Within GW (G0W0 from r2SCAN), HfTiF6 in R-3m is found to have a calculated smallest direct band-gap energy Eg,dir of 3.19 eV, a bandgap calculated with spin–orbit coupling (SOC) of 3.10 eV, a quasiparticle weight at the valence band maximum of 0.60 and a renormalisation factor Z at the conduction-band minimum of 0.82.
Within HSE, Ti3IBr7 in P1 is found to have a calculated smallest direct band-gap energy Eg,dir of 1.48 eV and a bandgap calculated with spin–orbit coupling (SOC) of 1.47 eV.
Within r2SCAN+rVV10, CH3NH3C4H5O6 in P1 is found to have a calculated smallest direct band-gap energy Eg,dir of 4.96 eV.
C5H6AgClN4O6 in P-1 was studied in HSE, where its calculated smallest direct band-gap energy Eg,dir equals 4.10 eV and its bandgap calculated with spin–orbit coupling (SOC) equals 3.97 eV.
Within HSE, K4NiF6 in R-3c is found to have a calculated smallest direct band-gap energy Eg,dir of 6.56 eV.
Within HSE, ReSeS in F-43m is found to have a calculated smallest direct band-gap energy Eg,dir of 1.67 eV. As measured, ReSeS (alloy, P-1) has an optical gap of 1.39 eV (exciton peak in optical absorption).
Li2B4O7 in I41cd was studied in HSE, where its calculated smallest direct band-gap energy Eg,dir equals 7.83 eV and its bandgap calculated with spin–orbit coupling (SOC) equals 7.76 eV. In the lab, it shows an optical gap of 7.3 eV (absorption edge).
VLiS2 in P31m was studied in HSE, where its calculated smallest direct band-gap energy Eg,dir equals 1.56 eV.
Within HSE, Ce2Cs2TeS3 in P3m1 is found to have a calculated smallest direct band-gap energy Eg,dir of 2.59 eV.
CrK2Cl4 in P4/mmm was studied in HSE, where its calculated smallest direct band-gap energy Eg,dir equals 4.74 eV.
Within HSE, KSm(SO4)2·H2O in P21/c (remark: 4f levels left out) is found to have a calculated smallest direct band-gap energy Eg,dir of 7.53 eV.
AuRb2I in R-3m was studied in HSE, where its calculated smallest direct band-gap energy Eg,dir equals 3.54 eV, its bandgap calculated with spin–orbit coupling (SOC) equals 3.46 eV and its calculated direct band gap with SOC equals 3.49 eV.
SnLiCsS2 in C2/m was studied in HSE, where its calculated smallest direct band-gap energy Eg,dir equals 2.30 eV, its bandgap calculated with spin–orbit coupling (SOC) equals 2.05 eV and its calculated direct band gap with SOC equals 2.28 eV.
Bi2Mg2Ra in P-3m1 was studied in HSE, where its calculated smallest direct band-gap energy Eg,dir equals 0.85 eV, its bandgap calculated with spin–orbit coupling (SOC) equals 0.20 eV and its calculated direct band gap with SOC equals 0.20 eV.
Within r²SCAN, Cs3Nd2DyO6 in C2/m (remark: 4f levels left out) is found to have a calculated smallest direct band-gap energy Eg,dir of 3.10 eV.
SrNiF5 in P21/c was studied in HSE, where its calculated smallest direct band-gap energy Eg,dir equals 3.97 eV.
BeCs2I4 in Pnma was studied in HSE, where its calculated smallest direct band-gap energy Eg,dir equals 5.04 eV.
Within r2SCAN+rVV10, SrLaAgS3 in Pnma is found to have a calculated smallest direct band-gap energy Eg,dir of 2.18 eV.
ZnBaO2 in P3121 was studied in HSE, where its calculated smallest direct band-gap energy Eg,dir equals 3.99 eV and its bandgap calculated with spin–orbit coupling (SOC) equals 3.97 eV.
CoC4O4·4H2O in C2/c was studied in HSE, where its calculated smallest direct band-gap energy Eg,dir equals 3.41 eV.
Within HSE, SnEr3Li3S8 in R-3m (remark: 4f levels left out) is found to have a calculated smallest direct band-gap energy Eg,dir of 1.70 eV, a bandgap calculated with spin–orbit coupling (SOC) of 1.65 eV and a calculated direct band gap with SOC of 1.67 eV.
Within HSE, Bi2PbTe2S2 in R-3m is found to have a calculated smallest direct band-gap energy Eg,dir of 0.82 eV and a bandgap calculated with spin–orbit coupling (SOC) of 0.00 eV.
Within HSE, SnCuLa3S7 in P63 is found to have a calculated smallest direct band-gap energy Eg,dir of 2.90 eV, a bandgap calculated with spin–orbit coupling (SOC) of 2.86 eV and a calculated direct band gap with SOC of 2.89 eV.
Al2MnSe3S in P1 was studied in r²SCAN, where its calculated smallest direct band-gap energy Eg,dir equals 2.75 eV.